Simulation summary

| Crystal | Space group | Theory | Result | expt. |
|---|---|---|---|---|
| ordered Sr<sub>0.5</sub>Ca<sub>0.5</sub>Te | R-3m, no. 166 | PET-OMAD-S (machine-learned potential) | minimum optical phonon frequency ω<sub>min</sub> at the Γ point (imaginary modes negative) 87.03 cm⁻¹; average linear CTE at room temperature 10.75 10⁻⁶/K; linear thermal expansivity normal to the c-axis at room temperature 8.962 10⁻⁶/K; CTE ∥ c at room temperature 14.33 10⁻⁶/K; mean Gruneisen parameter ⟨γ⟩ (300 K) 0.998; C<sub>p</sub>(300 K) 49.08 J/(mol K) | - |
| diyttrium carbide electride (Y2C) | - | DFT-PBEsol | minimum optical phonon frequency ω<sub>min</sub> at the Γ point (imaginary modes negative) 135.0 cm⁻¹; average linear CTE at room temperature 6.477 10⁻⁶/K; mean Gruneisen parameter ⟨γ⟩ (300 K) 0.698; C<sub>p</sub>(300 K) 68.34 J/(mol K); third-law entropy at 298.15 K 84.96 J/(mol K) | - |
| CuNbAl<sub>2</sub> | P4/mmm, no. 123 | DFT-PBEsol | minimum optical phonon frequency ω<sub>min</sub> at the Γ point (imaginary modes negative) 143.2 cm⁻¹; average linear CTE at room temperature 9.546 10⁻⁶/K; mean Gruneisen parameter ⟨γ⟩ (300 K) 1.643; C<sub>p</sub>(300 K) 91.40 J/(mol K); third-law entropy at 298.15 K 104.60 J/(mol K) | - |
| MgTiO3 | C2/m | PET-OMAD-S (machine-learned potential) | minimum optical phonon frequency ω<sub>min</sub> at the Γ point (imaginary modes negative) 114.5 cm⁻¹; average linear CTE at room temperature 9.430 10⁻⁶/K; mean Gruneisen parameter ⟨γ⟩ (300 K) 1.248; C<sub>p</sub>(300 K) 93.10 J/(mol K); third-law entropy at 298.15 K 84.65 J/(mol K) | MgTiO3 (R-3): linear thermal expansion coefficient 9.2 10⁻⁶/K (313 to 673 K, commercial dielectric ceramic grade), heat capacity 93.05 J/(mol K) (298.15 K, evaluated compilation); MgTiO3 (geikielite, rhombohedral, R-3): standard entropy 17.82 cal/(mol K) (298 K) |
| AgLaF4 | P4/mmm | DFT-r2SCAN | minimum optical phonon frequency ω<sub>min</sub> at the Γ point (imaginary modes negative) 79.95 cm⁻¹; average linear CTE at room temperature 19.23 10⁻⁶/K; linear thermal expansivity normal to the c-axis at room temperature 14.81 10⁻⁶/K; CTE ∥ c at room temperature 28.09 10⁻⁶/K; mean Gruneisen parameter ⟨γ⟩ (300 K) 1.774; C<sub>p</sub>(300 K) 141.24 J/(mol K) | - |
| Ti<sub>6</sub>InBi | Pm-3, no. 200 | PET-OMAD-S (machine-learned potential) | minimum optical phonon frequency ω<sub>min</sub> at the Γ point (imaginary modes negative) 75.86 cm⁻¹; average linear CTE at room temperature 11.74 10⁻⁶/K; mean Gruneisen parameter ⟨γ⟩ (300 K) 1.692; C<sub>p</sub>(300 K) 192.64 J/(mol K); third-law entropy at 298.15 K 270.16 J/(mol K) | - |
| MgTaRu<sub>2</sub> | Fm-3m, no. 225 | DFT-r2SCAN | minimum optical phonon frequency ω<sub>min</sub> at the Γ point (imaginary modes negative) 153.1 cm⁻¹; average linear CTE at room temperature 6.911 10⁻⁶/K; mean Gruneisen parameter ⟨γ⟩ (300 K) 1.730; C<sub>p</sub>(300 K) 94.52 J/(mol K); third-law entropy at 298.15 K 119.00 J/(mol K) | - |
| MgScPtCu | F-43m, no. 216 | DFT-PBEsol | minimum optical phonon frequency ω<sub>min</sub> at the Γ point (imaginary modes negative) 94.06 cm⁻¹; average linear CTE at room temperature 14.05 10⁻⁶/K; mean Gruneisen parameter ⟨γ⟩ (300 K) 1.982; C<sub>p</sub>(300 K) 97.64 J/(mol K); third-law entropy at 298.15 K 144.24 J/(mol K) | - |
| SrAuO<sub>2</sub> | C2/m, no. 12 | DFT-PBEsol | minimum optical phonon frequency ω<sub>min</sub> at the Γ point (imaginary modes negative) 60.57 cm⁻¹; average high-frequency dielectric constant 6.520; average linear CTE at room temperature 9.589 10⁻⁶/K; mean Gruneisen parameter ⟨γ⟩ (300 K) 1.157; C<sub>p</sub>(300 K) 85.56 J/(mol K); third-law entropy at 298.15 K 113.08 J/(mol K) | - |
| ordered Sn<sub>0.25</sub>Si<sub>0.25</sub>Ge<sub>0.5</sub> | P-4m2, no. 115 | DFT-PBEsol | minimum optical phonon frequency ω<sub>min</sub> at the Γ point (imaginary modes negative) 64.68 cm⁻¹; average linear CTE at room temperature 5.144 10⁻⁶/K; linear thermal expansivity normal to the c-axis at room temperature 4.926 10⁻⁶/K; CTE ∥ c at room temperature 5.582 10⁻⁶/K; mean Gruneisen parameter ⟨γ⟩ (300 K) 0.646; C<sub>p</sub>(300 K) 22.85 J/(mol K) | - |
| Au<sub>3</sub>NbSe<sub>2</sub>Te<sub>2</sub> | Cmm2, no. 35 | DFT-PBEsol | minimum optical phonon frequency ω<sub>min</sub> at the Γ point (imaginary modes negative) 36.65 cm⁻¹; average linear CTE at room temperature 8.692 10⁻⁶/K; mean Gruneisen parameter ⟨γ⟩ (300 K) 0.637; C<sub>p</sub>(300 K) 193.04 J/(mol K); third-law entropy at 298.15 K 348.16 J/(mol K) | - |
| RuCu | P4/mmm, no. 123 | PET-OMAD-S (machine-learned potential) | minimum optical phonon frequency ω<sub>min</sub> at the Γ point (imaginary modes negative) 148.2 cm⁻¹; average linear CTE at room temperature 7.898 10⁻⁶/K; mean Gruneisen parameter ⟨γ⟩ (300 K) 1.675; C<sub>p</sub>(300 K) 47.92 J/(mol K); third-law entropy at 298.15 K 67.96 J/(mol K) | - |
| tin (Sn) | Cmcm, no. 63 | DFT-r2SCAN | minimum optical phonon frequency ω<sub>min</sub> at the Γ point (imaginary modes negative) 17.50 cm⁻¹; average linear CTE at room temperature 4.599 10⁻⁶/K; mean Gruneisen parameter ⟨γ⟩ (300 K) 0.487; C<sub>p</sub>(300 K) 24.19 J/(mol K); third-law entropy at 298.15 K 44.15 J/(mol K) | Sn (I41/amd): linear thermal expansion coefficient 21.4 10⁻⁶/K (293 to 373 K), Grüneisen parameter 2.03 (at normal volume (V/V0 = 1)); Sn (β, I41/amd): heat capacity 27.1 J/(mol K) (300 K); Sn (β, tetragonal, I41/amd): standard entropy 52 J/(mol K) |
| W2IrRh | P4/mmm | PET-OMAD-S (machine-learned potential) | minimum optical phonon frequency ω<sub>min</sub> at the Γ point (imaginary modes negative) 111.3 cm⁻¹; average linear CTE at room temperature 5.503 10⁻⁶/K; linear thermal expansivity normal to the c-axis at room temperature 5.011 10⁻⁶/K; CTE ∥ c at room temperature 6.488 10⁻⁶/K; mean Gruneisen parameter ⟨γ⟩ (300 K) 1.828; C<sub>p</sub>(300 K) 96.48 J/(mol K) | - |
| FeB-type hafnium monosilicide (HfSi) | Pnma, no. 62 | DFT-PBEsol | minimum optical phonon frequency ω<sub>min</sub> at the Γ point (imaginary modes negative) 111.1 cm⁻¹; average linear CTE at room temperature 7.221 10⁻⁶/K; mean Gruneisen parameter ⟨γ⟩ (300 K) 1.589; C<sub>p</sub>(300 K) 44.80 J/(mol K); third-law entropy at 298.15 K 53.88 J/(mol K) | - |
| RuIn<sub>2</sub> | Fddd, no. 70 | DFT-r2SCAN | minimum optical phonon frequency ω<sub>min</sub> at the Γ point (imaginary modes negative) 41.99 cm⁻¹; average linear CTE at room temperature 12.84 10⁻⁶/K; mean Gruneisen parameter ⟨γ⟩ (300 K) 2.244; C<sub>p</sub>(300 K) 74.07 J/(mol K); third-law entropy at 298.15 K 114.12 J/(mol K) | - |
| ordered CdS<sub>0.2</sub>Te<sub>0.8</sub> | I-4m2, no. 119 | DFT-r2SCAN | minimum optical phonon frequency ω<sub>min</sub> at the Γ point (imaginary modes negative) 30.34 cm⁻¹; average linear CTE at room temperature 4.654 10⁻⁶/K; mean Gruneisen parameter ⟨γ⟩ (300 K) 0.503; C<sub>p</sub>(300 K) 48.48 J/(mol K); third-law entropy at 298.15 K 92.62 J/(mol K) | - |
| Nb<sub>3</sub>Al<sub>5</sub> | Cmmm, no. 65 | DFT-r2SCAN | minimum optical phonon frequency ω<sub>min</sub> at the Γ point (imaginary modes negative) 126.3 cm⁻¹; average linear CTE at room temperature 8.097 10⁻⁶/K; mean Gruneisen parameter ⟨γ⟩ (300 K) 1.514; C<sub>p</sub>(300 K) 182.16 J/(mol K); third-law entropy at 298.15 K 198.24 J/(mol K) | - |
| magnesium gallium selenide (MgGa2Se4) | P-42m, no. 111 | DFT-PBEsol | minimum optical phonon frequency ω<sub>min</sub> at the Γ point (imaginary modes negative) 73.32 cm⁻¹; average linear CTE at room temperature 7.007 10⁻⁶/K; mean Gruneisen parameter ⟨γ⟩ (300 K) 0.534; C<sub>p</sub>(300 K) 164.29 J/(mol K); third-law entropy at 298.15 K 250.60 J/(mol K) | - |
| HfGe<sub>3</sub>O<sub>8</sub> | Cmmm, no. 65 | DFT-r2SCAN | minimum optical phonon frequency ω<sub>min</sub> at the Γ point (imaginary modes negative) 90.41 cm⁻¹; average linear CTE at room temperature 4.098 10⁻⁶/K; mean Gruneisen parameter ⟨γ⟩ (300 K) 1.012; C<sub>p</sub>(300 K) 213.5 J/(mol K); third-law entropy at 298.15 K 185.5 J/(mol K) | - |
| BiInSe<sub>2</sub> | R-3m, no. 166 | DFT-r2SCAN | minimum optical phonon frequency ω<sub>min</sub> at the Γ point (imaginary modes negative) 44.63 cm⁻¹; average linear CTE at room temperature 25.99 10⁻⁶/K; mean Gruneisen parameter ⟨γ⟩ (300 K) 1.994; C<sub>p</sub>(300 K) 102.84 J/(mol K); third-law entropy at 298.15 K 200.28 J/(mol K) | - |
| Sc<sub>2</sub>SbTe | P4/mmm, no. 123 | DFT-PBEsol | minimum optical phonon frequency ω<sub>min</sub> at the Γ point (imaginary modes negative) 45.29 cm⁻¹; average linear CTE at room temperature 12.91 10⁻⁶/K; linear thermal expansivity normal to the c-axis at room temperature 13.25 10⁻⁶/K; CTE ∥ c at room temperature 12.24 10⁻⁶/K; mean Gruneisen parameter ⟨γ⟩ (300 K) 1.697; C<sub>p</sub>(300 K) 98.56 J/(mol K) | - |
| CrB-type zirconium monosilicide (ZrSi) | - | DFT-PBEsol | minimum optical phonon frequency ω<sub>min</sub> at the Γ point (imaginary modes negative) 162.5 cm⁻¹; average linear CTE at room temperature 7.122 10⁻⁶/K; mean Gruneisen parameter ⟨γ⟩ (300 K) 1.532; C<sub>p</sub>(300 K) 44.42 J/(mol K); third-law entropy at 298.15 K 47.42 J/(mol K) | ZrSi (phase not stated): linear thermal expansion coefficient 8.3 10⁻⁶/K |
| InB<sub>4</sub>N<sub>5</sub> | Imm2, no. 44 | DFT-r2SCAN | minimum optical phonon frequency ω<sub>min</sub> at the Γ point (imaginary modes negative) 161.4 cm⁻¹; average linear CTE at room temperature 3.070 10⁻⁶/K; mean Gruneisen parameter ⟨γ⟩ (300 K) 1.072; C<sub>p</sub>(300 K) 116.6 J/(mol K); third-law entropy at 298.15 K 74.67 J/(mol K) | - |